First-principles data

When Mg2Ga2Al3 in Cmmm is calculated with r²SCAN, the field gradient Vzz (Mg) is 0.41 ×10²¹ V/m², the field gradient's asymmetry (Mg) is 0.25, the quadrupole coupling size (Mg) is 1.97 MHz, the highest NQR line (Mg) is 0.585 MHz, the field gradient Vzz (Ga) is -4.18 ×10²¹ V/m² and the field gradient's asymmetry (Ga) is 0.74.
We ran r2SCAN+rVV10 with HSE06 band edges on P on S's site in KNdS2 in R-3m (remark: further charges may be stable) and found that its emission width at 300 K (electron capture at charge 0) is 0.40 eV.
We ran r2SCAN+rVV10 on MgSb2F12 in P-1 and found that its highest phonon frequency is 729 cm-1, its highest longitudinal phonon frequency at gamma is 729 cm-1, its mean phonon frequency is 321 cm-1, its Debye temperature of the mean phonon frequency is 616 K, its widest phonon gap is 84 cm-1 and its zero point energy is 59.7 meV/atom.
When hexagonal NbN(10-10) on top of wurtzite-derived Mg2PN3(100) is calculated with r2SCAN+rVV10 with HSE06 band edges (remark: this method failed a lab check: a barrier's change between two metals on one substrate), the electron barrier is 4.38 eV and the hole barrier is 0.77 eV.
When BaIrBi2 in Cmcm is calculated with PET-OMat-S (machine-learned potential) (remark: without LO-TO splitting), the highest zone-center phonon is 143 cm-1.
When BaSbAsO6 in P312 (at 4 GPa) is calculated with PBEsol, the lowest optical phonon at the zone centre (negative if imaginary) is 105.2 cm⁻¹.
When K2NaYI6 in R3 is calculated with DD-RSH-CAM, the calculated smallest direct gap is 5.940 eV.
When tetragonal SmVO4 in I41/amd is calculated with r²SCAN (remark: without LO-TO splitting), the highest zone-center phonon is 906 cm-1. In experiments on it, the highest zone-centre phonon is 877 cm⁻¹ (Raman).
When C2H5Cl3O in Pca21 is calculated with r2SCAN+rVV10, the hole mass (along c) is 17 m_e and the hole mass (along b) is 41 m_e.
When a neutral Ir-on-Pt antisite in Mo3IrPtAl3 in R3 (32-atom simulation cell) is calculated with r²SCAN, the density of states within about 0.4 eV of the Fermi level is 0.759 states/eV per atom.
We ran r2SCAN+rVV10 on PaCCl in C2/m and found that its exfoliation energy is 16.2 meV/Å², its exfoliation energy is 35 meV/atom, its layer work function is 4.06 eV, its layer thickness between outermost nuclei is 6.37 Å and its layer strain when freed is 0.0 %.
When LaTa7O19 in P-6c2 (no spin) is calculated with r²SCAN, the density is 8.40 g/cm³ and the cohesive energy is 7.42 eV/atom.